r2SCAN+U shifted to the HSE06 gap run on Cr₃O₁₄P₄Sr in P2₁/c, #14 finished: refractive index at long wavelengths = 1.66, electronic permittivity = 2.74, refractive index at 589 nm = 1.67, birefringence at long wavelengths = 0.022, birefringence at 589 nm = 0.022, Abbe number = 66
r2SCAN shifted to the HSE06 gap run on Li3Nd2HoS6 in C2/m finished: refractive index at long wavelengths = 2.34, electronic permittivity = 5.47, refractive index at 589 nm = 2.47, birefringence at long wavelengths = 0.102, birefringence at 589 nm = 0.123, Abbe number = 13
r2SCAN+rVV10 shifted to the HSE06 gap run on TlCaTeI in R3m finished: refractive index at long wavelengths = 2.45, electronic permittivity = 6.00, refractive index at 589 nm = 2.66, birefringence at long wavelengths = 0.049, birefringence at 589 nm = 0.053, Abbe number = 8.7
r2SCAN shifted to the HSE06 gap run on green phase Gd211 finished: refractive index at long wavelengths = 2.05, electronic permittivity = 4.18, refractive index at 589 nm = 2.10, birefringence at long wavelengths = 0.086, birefringence at 589 nm = 0.112, Abbe number = 26
r2SCAN shifted to the HSE06 gap run on ZnCO₃ (zinc carbonate) in Pnma, #62 finished: refractive index at long wavelengths = 1.75, electronic permittivity = 3.05, refractive index at 589 nm = 1.77, birefringence at long wavelengths = 0.151, birefringence at 589 nm = 0.159, Abbe number = 58; vs measured: ZnCO3 (R-3c): refractive index = 1.7; ZnCO3 (smithsonite, R-3c): size of the birefringence = 0.23 (at 589 nm)
r2SCAN shifted to the HSE06 gap run on CsLiN2H4S2O6 in P-1 finished: refractive index at long wavelengths = 1.55, electronic permittivity = 2.42, refractive index at 589 nm = 1.57, birefringence at long wavelengths = 0.020, birefringence at 589 nm = 0.020, Abbe number = 78
r2SCAN+U+rVV10 shifted to the HSE06 gap run on Co₂InBr₈ (cobalt indium bromide) in C2/m, #12 finished: refractive index at long wavelengths = 3.26, electronic permittivity = 10.6, refractive index at 589 nm = 1.79, birefringence at long wavelengths = 1.959, birefringence at 589 nm = 0.687, onset of direct absorption at 1 per μm = 0.57 eV
r2SCAN shifted to the HSE06 gap with spin–orbit coupling run on NaTl₂IrF₆ (sodium thallium iridium fluoride) in Fm3̄m, #225 finished: refractive index at long wavelengths = 1.79, electronic permittivity = 3.19, refractive index at 589 nm = 1.82, Abbe number = 37, onset of direct absorption at 1 per μm = 3.96 eV, calculated onset above band gap = 0.82 eV
r2SCAN+rVV10 shifted to the HSE06 gap run on K2BrCl8 in P-1 finished: refractive index at long wavelengths = 2.66, electronic permittivity = 7.06, birefringence at long wavelengths = 1.480, birefringence at 589 nm = 1.766, onset of direct absorption at 1 per μm = 0.93 eV
r2SCAN+U shifted to the HSE06 gap run on F₆I₂Rb₃W in C2/m, #12 finished: refractive index at long wavelengths = 1.55, electronic permittivity = 2.39, refractive index at 589 nm = 1.58, birefringence at long wavelengths = 0.037, birefringence at 589 nm = 0.040, onset of direct absorption at 1 per μm = 4.75 eV
r2SCAN shifted to the HSE06 gap run on O₉Si₃SnSr in P6̄c2, #188 finished: refractive index at long wavelengths = 1.62, electronic permittivity = 2.62, refractive index at 589 nm = 1.63, birefringence at long wavelengths = 0.013, birefringence at 589 nm = 0.014, Abbe number = 70
r2SCAN+rVV10 shifted to the HSE06 gap run on C₁₅H₁₆BrNO₄ in P2₁, #4 finished: refractive index at long wavelengths = 1.70, electronic permittivity = 2.88, refractive index at 589 nm = 1.73, birefringence at long wavelengths = 0.096, birefringence at 589 nm = 0.106, Abbe number = 32
r2SCAN+rVV10 shifted to the HSE06 gap run on CsRbReO4 in I-4 finished: refractive index at long wavelengths = 1.65, electronic permittivity = 2.71, refractive index at 589 nm = 1.71, birefringence at long wavelengths = 0.092, birefringence at 589 nm = 0.140, onset of direct absorption at 1 per μm = 2.26 eV
r2SCAN shifted to the HSE06 gap run on Cu₇PSe₆ in Pna2₁, #33 finished: refractive index at long wavelengths = 3.23, electronic permittivity = 10.4, refractive index at 589 nm = 3.62, birefringence at long wavelengths = 0.042, birefringence at 589 nm = 0.029, onset of direct absorption at 1 per μm = 0.78 eV
r2SCAN shifted to the HSE06 gap run on AgMnO₈Se₂ in C2/m, #12 finished: refractive index at long wavelengths = 2.02, electronic permittivity = 4.08, refractive index at 589 nm = 2.45, birefringence at long wavelengths = 0.133, birefringence at 589 nm = 0.301, onset of direct absorption at 1 per μm = 2.09 eV
r2SCAN+U shifted to the HSE06 gap run on MnWO4 in P21/c finished: refractive index at long wavelengths = 2.53, electronic permittivity = 6.39, refractive index at 589 nm = 2.77, birefringence at long wavelengths = 0.254, birefringence at 589 nm = 0.451, onset of direct absorption at 1 per μm = 1.48 eV; vs measured: MnWO4 (huebnerite, P2/c): refractive index = 2.22 (at 589 nm); MnWO4 (hübnerite, P2/c): size of the birefringence = 0.13 (single crystal, at 589 nm); MnWO4 (monoclinic wolframite-type, P2/c): electronic permittivity = 6.25 (single crystal, along c, 10 K, polarized infrared reflectivity)
r2SCAN+rVV10 shifted to the HSE06 gap run on MnTiS₄ (manganese titanium sulfide) in C2/m, #12 finished: refractive index at long wavelengths = 3.84, electronic permittivity = 14.7, refractive index at 589 nm = 3.70, birefringence at long wavelengths = 1.139, birefringence at 589 nm = 0.382, onset of direct absorption at 1 per μm = 1.03 eV
r2SCAN shifted to the HSE06 gap with spin–orbit coupling run on CaPb₃S₄ (calcium lead sulfide) in Cmmm, #65 finished: refractive index at long wavelengths = 3.60, electronic permittivity = 12.9, refractive index at 589 nm = 3.85, birefringence at long wavelengths = 0.076, birefringence at 589 nm = 0.115, onset of direct absorption at 1 per μm = 0.40 eV
r2SCAN+rVV10 shifted to the HSE06 gap run on SSe₂ in P2₁, #4 finished: refractive index at long wavelengths = 2.76, electronic permittivity = 7.63, refractive index at 589 nm = 3.15, birefringence at long wavelengths = 0.795, birefringence at 589 nm = 1.025, onset of direct absorption at 1 per μm = 2.26 eV
r2SCAN shifted to the HSE06 gap run on BrF₅Pb₂Ra in P4/nmm, #129 finished: refractive index at long wavelengths = 1.89, electronic permittivity = 3.56, refractive index at 589 nm = 1.93, birefringence at long wavelengths = 0.039, birefringence at 589 nm = 0.048, Abbe number = 27
r2SCAN+U+rVV10 shifted to the HSE06 gap run on K₂CrBr₄ (potassium chromium bromide) in P4/mmm, #123 finished: refractive index at long wavelengths = 1.69, electronic permittivity = 2.85, refractive index at 589 nm = 1.72, birefringence at long wavelengths = 0.088, birefringence at 589 nm = 0.098, Abbe number = 33
r2SCAN shifted to the HSE06 gap run on K₂MoO₈PSm in Ibca, #73 finished: refractive index at long wavelengths = 1.72, electronic permittivity = 2.95, refractive index at 589 nm = 1.74, birefringence at long wavelengths = 0.035, birefringence at 589 nm = 0.037, Abbe number = 42
r2SCAN+rVV10 shifted to the HSE06 gap run on MgSe (magnesium selenide) in I4/m, #87 finished: refractive index at long wavelengths = 1.96, electronic permittivity = 3.82, refractive index at 589 nm = 2.03, birefringence at long wavelengths = 0.003, birefringence at 589 nm = 0.004, Abbe number = 19; vs measured: MgSe (phase not stated): refractive index = 2.42 (at 589 nm); MgSe (rock-salt, Fm-3m): electronic permittivity = 5.95
r2SCAN shifted to the HSE06 gap run on cubic SrF2 in Fm-3m finished: refractive index at long wavelengths = 1.46, electronic permittivity = 2.13, refractive index at 589 nm = 1.46, Abbe number = 110, onset of direct absorption at 1 per μm = 9.12 eV, calculated onset above band gap = 0.10 eV; vs measured: refractive index = 1.438 (at 589 nm, 298 K), electronic permittivity = 2.07 (fluorite)